Computed values

Crystal  Symmetry  System  Functional  Result  experiment
WSb2  I4/mcm  -  rev-vdW-DF2  enthalpy of formation 0.48 eV/atom  -
interface of Sr0.5Ba0.5ZrO3 with Sr0.5Ba0.5HfO3, strained to Sr0.5Ba0.5ZrO3 (001)  -  -  a dielectric-dependent hybrid+SOC  valence band step from Sr0.5Ba0.5HfO3 to Sr0.5Ba0.5ZrO3 0.024 eV; computed Eg(Ba0.5Sr0.5ZrO3) 5.496 eV; computed Eg(Ba0.5Sr0.5HfO3) 5.979 eV  -
Mg2Ag7ZnSb2  Cmmm  -  r2SCAN  Ag-4d N(EF) per eV per Ag atom 0.045; Zn-3d N(EF) per eV per Zn atom 0.007; Sb-5s N(EF) per eV per Sb atom 0.028; Sb-5p N(EF) per eV per Sb atom 0.75  -
Pt3Sr2O8  R-3m  -  r2SCAN  strontium phonon band centre 156 1/cm; platinum phonon band centre 196 1/cm; oxygen phonon band centre 479 1/cm  -
Ni2UP2  P4/nmm  -  HSE06  computed bandgap energy 0.00 eV  -
caesium copper trichloride  C2/m  -  HSE06  largest absolute integrated magnetization in any Cu atomic sphere 0.68 μB  CsCuCl3 (hexagonal, P6122): ordered moment = 0.58 μB (for Cu, 4.2 K)
Cu2K3Br2Cl5  I4/mmm  -  r2SCAN+U+rVV10  Cu-3d N(EF) per eV per Cu atom 0.41; Br-4p N(EF) per eV per Br atom 0.10; Cl-3p N(EF) per eV per Cl atom 0.19  -
Ti2Ba3O6  I4/mmm  -  r2SCAN+DMFT at 600 K  magnetic-ion character at the poorer band edge in DMFT, set to 0 if gapless or if a wide band determines the gap 0.00 %  -
LaTiGe  P4/nmm  neutral Ge vacancy, Ge-rich  r2SCAN  formation enthalpy 3.57 eV  -
Nb7B4C4  Immm  -  r2SCAN  bulk resistivity at room temperature 28.0 μΩ-cm  -
EuK2Br4  Pbam  -  r2SCAN+rVV10  net spin moment 1.00 μ_B/atom  -
PdSeS  P2_12_12_1  -  r2SCAN+rVV10  computed smallest direct gap 0.87 eV  PdSeS (alloy, Pbca): band gap = 0.65 eV
MoV5  P-3m1  +2.4% (0001) biaxial strain  r2SCAN+D3(BJ)-ATM  electronic density of states near the Fermi level (within about 0.2 eV) 1.300 states/eV per atom; mean in-plane stress σ∥ (positive = tensile) 2.442 GPa  -
Co2CaGeSi  I4mm  -  r2SCAN  stiffness matrix element C11 235 GPa; stiffness matrix element C12 72.3 GPa; stiffness matrix element C13 64.2 GPa; stiffness matrix element C33 159 GPa; stiffness matrix element C44 84.5 GPa; stiffness matrix element C66 100 GPa  -
Lu4NiGa12  Im-3m  -  r2SCAN  density of states at the Fermi level 0.16 per eV per atom  -
Rb4SiO4  P-1  -  r2SCAN  mh at 8° to [100] 4.0 m_e; hole eff. mass (12° from ab-plane normal) 45 m_e  -
Mg2AuAg  Fm-3m  (110) surface, 13.9 Å film  PBEsol  work function φ 4.12 eV  -
Ni5Pr  P6/mmm  -  optB86b-vdW  enthalpy of formation -0.28 eV/atom  formation enthalpy = -161 kJ/mol (298 K, uses interpolated dissolution enthalpy for Pr, aluminium solution calorimetry)
MgCa2As2  Cmc2_1  Cr-on-Mg substitution (Cr_Mg)  r2SCAN+rVV10 with HSE06 band edges  ZPL position for hole capture by a center of charge -1 0.96 eV; E_rel (h⁺ capture at q = -1) 0.26 eV; average vibrational quantum for hole capture by a center of charge -1 24 meV; lower bound on the HR factor for hole capture at charge -1 10.8; classical nonradiative hole-trapping barrier (defect charge -1 before capture) 0.47 eV; vertical emission energy for radiative hole capture by the -1 state 0.70 eV  -
WPtSrO6  P312  -  r2SCAN  lowest Γ-point phonon frequency excluding acoustic modes (imaginary reported as negative) 95.29 1/cm  -
Np3PaRb2O12  P1  -  r2SCAN  hole mass 3° off [110] 6.7 m_e; hole eff. mass (15° from ab-plane normal) 28 m_e  -
La2CdIn  Fm-3m  -  r2SCAN  5s-projected electron count per In site in the occupied bands 1.2; In 5s-band center vs. EF (occupied states) -5.30 eV; 5p-projected electron count per In site in the occupied bands 2.3; In 5p-band center vs. EF (occupied states) -1.28 eV  -
AuO2Cl  C2/c  -  r2SCAN+rVV10 shifted to the HSE06 gap  computed blueshift of the absorption onset from the bandgap 0.19 eV; absorption threshold for vertical transitions at α = 10 μm⁻¹ 2.21 eV; α_direct at λ = 589 nm 6.5 per μm; ideal solar cell efficiency for a 0.5 μm thick absorber with direct absorption only 24.5 %  -
InHoTl2I6  R3  -  r2SCAN+rVV10 shifted to the HSE06 gap  long-wavelength refractive index 2.21; ε_inf 4.90; n(589 nm) 2.36; optical birefringence (λ → ∞) 0.074; Δn(589 nm) 0.093; Abbe number 10  -